1. HfAu2Zn3 (space group P6/mmm): DFT (r2SCAN) wavelength (dip in reflectance) 420 nm, reflectance (dip in reflectance) 44 %
2. P63/mmc MoTe2(0001) on Fm-3m GeTe(100): r²SCAN+rVV10 work of separation 0.38 J/m², shortest distance across 3.80 Å, interface dipole 0.00 eV
3. Pr(HCO2)3 (space group R3m): DFT (r2SCAN) (remark: 4f levels left out) energy above hull 120 meV/atom, density 3.40 g/cm³
4. Sc6Bi2SbS3 (space group C2/m), +1.6% uniaxial strain along [010], other dimensions held: DFT (PBEsol) lowest optical phonon at the zone centre (negative if imaginary) 69.82 cm⁻¹
5. PtCoO2 delafossite, shear strain of +3.38% between the [1-100] and [0001] directions: optB86b-vdW theoretical band gap 0.00 eV [measured: unstrained PtCoO2 (delafossite 3R, R-3m): band gap 0 eV (metallic, no gap)]
6. MnV3Cl8 (space group P-3m1), temperature: 300: r²SCAN+U+rVV10 (remark: without scattering by spins) lattice thermal conductivity in its best direction at 300 K by the Boltzmann equation in r2SCAN+U 14.26 W/(m K), mean lattice thermal conductivity with one isotope of each element at 300 K by the Boltzmann equation in r2SCAN+U 9.91 W/(m K), lattice thermal conductivity along a at 300 K by the Boltzmann equation in r2SCAN+U 14.26 W/(m K), lattice thermal conductivity along b at 300 K by the Boltzmann equation in r2SCAN+U 14.26 W/(m K), lattice thermal conductivity along c at 300 K by the Boltzmann equation in r2SCAN+U 0.69 W/(m K)
7. Al3BC3 (space group R-3m), substitutionally disordered alloy: hybrid DFT (HSE06) (remark: The cell didn't keep the structure that is given, since its atoms lie 0.30 Å (rms) from their sites, so its values are those of a distorted form) theoretical band gap with spin-orbit coupling 1.99 eV
8. Mg6As3P (space group P42/nmc): perturbation theory (r²SCAN) electronic permittivity, as AMSET was given it 6.9
9. CuIn3P2Te2 (space group P-4m2): hybrid DFT (HSE06) theoretical band gap 0.75 eV
10. TiTaRh2 (space group P4/mmm): DFT (r2SCAN) volume 15.1 Å³ per atom
11. TaW (space group Fd-3m): DFT (r2SCAN) theoretical band gap with spin-orbit coupling 0.00 eV
12. film of Ni3Mg on amorphous alumina: DFT (r2SCAN) (remark: a learned potential made the glass; this method failed a lab check: effective work function on HfO₂) effective work function 3.638 eV
13. W2Mn3Si (space group P63/mmc): DFT (r2SCAN) colour CIELAB (L*) 80, colour CIELAB (a*) 1, colour CIELAB (b*) 4, colour CIELAB (C*) 4
14. ordered Mg0.5Zn0.5Te (space group P3m1): r²SCAN with spin–orbit coupling undoped Seebeck coefficient with scattering by density of states (900 K) -900 μV/K
15. Pd12Cu3Ga (space group P4/mmm): DFT (r2SCAN) plasma frequency 5.17 eV, rms Fermi velocity 3.68 ×10⁵ m/s, resistivity times mean free path 8.21 ×10⁻¹⁶ Ω m², lowest plasma frequency 5.10 eV, highest plasma frequency 5.20 eV, resistivity times mean free path along best axis 8.06 ×10⁻¹⁶ Ω m²
16. MnPtAsO6 (space group C2/c): r²SCAN+U resistivity times mean free path along worst axis 717 ×10⁻¹⁶ Ω m², spin polarisation of current 100 %
17. ordered In0.75Al0.25Sb (space group I-42m), negative charge carriers (e⁻): HSE06 with spin–orbit coupling highest power factor over relaxation time (with a coefficient of at least 100 microvolt per K, 300 K) 0.79 ×10¹⁰ W/(m K² s)
18. CsSnSb (space group P63mc): TPSS volume 42.4 Å³ per atom
19. Li2TaNbO6 (space group R3), O vacancy (VO), 9b (0.05, 0.34, 0.78): r²SCAN with HSE06 band edges (remark: further charges may be stable) unpaired electrons (charge +2) 0.00, unpaired electrons (charge +1) 1, unpaired electrons (charge 0) 0.00
20. CuFeBi (space group P4/nmm), uniaxially strained by +0.8% along [001]: DFT (PBEsol) volume 16.9 Å³ per atom
21. BaCu2P2 (space group I4/mmm): DFT (LDA) (remark: doubtful: it includes the strain energy of another functional's geometry) energy of formation -0.58 eV per atom
22. CuScSnSeS2(010) surface (space group Cmcm), Sn-terminated, with 2 S beneath: DFT (r2SCAN) filled surface states above valence top 0.12 eV, tensile surface stress averaged over directions 0.4 N/m
23. C4H5IN4O2 (space group P-1): r²SCAN+rVV10 hole mass (at 8° from b) 1.9 m_e, hole mass (at 16° from a) 11 m_e, hole mass (at 5° from the normal to the ab plane) 18 m_e
24. La2MgPtO6 (space group R-3), negative charge carriers (e⁻): HSE06 with spin–orbit coupling Seebeck coefficient at 600 K (doping 1e+18 per cm³) -732 μV/K, Seebeck coefficient at 600 K (doping 1e+19 per cm³) -533 μV/K, Seebeck coefficient at 600 K (doping 1e+20 per cm³) -336 μV/K, Seebeck coefficient at 600 K (doping 1e+21 per cm³) -151 μV/K
25. ErMn2 (space group P63/mmc): DFT (r2SCAN) elastic constant (C11) 123 GPa, elastic constant (C12) 26.9 GPa, elastic constant (C13) 23.2 GPa, elastic constant (C33) 126 GPa, elastic constant (C44) 39.0 GPa
26. double perovskite MgLa2GeO6, at p = 10 GPa: DFT (r2SCAN) lowest optical phonon at the zone centre (negative if imaginary) 45.42 cm⁻¹
27. Sr2SeF2 (space group I4/mmm): DFT (r2SCAN) energy above hull 49 meV/atom, cohesive energy 5.02 eV/atom, density 4.71 g/cm³
28. Ca2HfZrO6 (space group P2_1/c), negative charge carriers (e⁻): HSE06 with spin–orbit coupling Seebeck coefficient at 900 K (doping 1e+18 per cm³) -714 μV/K, Seebeck coefficient at 900 K (doping 1e+19 per cm³) -517 μV/K, Seebeck coefficient at 900 K (doping 1e+20 per cm³) -326 μV/K, Seebeck coefficient at 900 K (doping 1e+21 per cm³) -167 μV/K
29. a-Si-Ca-Al-O (cation ratio Si:Ca:Al = 67:19:14): r²SCAN with HSE06's shift (remark: a learned potential made the glass) theoretical Tauc gap 6.668 eV, refractive index at 633 nm 1.548
30. Gd2WO6(010) surface (space group P2_12_12_1), Gd-terminated, with O beneath, from the bulk band edges: DFT (r2SCAN) surface electron affinity 3.17 eV
31. ZrV3N4 (space group Cmmm): DFT (PBEsol) net moment 0.08 μB per atom
32. MgLa2CoC (space group P4/mmm), at p = 8 GPa: DFT (r2SCAN) change in volume -8.675 %